α-UO3 (P-3m1): theory against experiment

### Lattice constant c
| source | value | notes |
|---|---|---|
| PBEsol | 4.115 Å | calculated |
| HSE06 | 4.083 Å | calculated |
| lab | 4.168 Å | α |
| lab | 4.16 Å | UO3(I), hexagonal, X-ray diffraction |
| lab | 4.17 Å | X-ray diffraction |

### Lattice constant a
| source | value | notes |
|---|---|---|
| HSE06 | 3.76 Å | calculated |
| PBEsol | 3.762 Å | calculated |
| lab | 3.963 Å | UO3(I), hexagonal, X-ray diffraction |
| lab | 3.979 Å | α |
| lab | 3.971 Å | α |

### Density
| source | value | notes |
|---|---|---|
| r2SCAN+U | 9.26 g/cm³ | calculated |
| HSE06 | 9.5 g/cm³ | calculated |
| r2SCAN+rVV10 | 9.37 g/cm³ | calculated |
| r2SCAN | 9.29 g/cm³ | calculated |
| r2SCAN+D4 | 9.34 g/cm³ | calculated |
| lab | 8.34 g/cm³ | α, hexagonal, X-ray |
| lab | 8.3 g/cm³ | α, hexagonal |
| lab | 7.3 g/cm³ | α, hexagonal |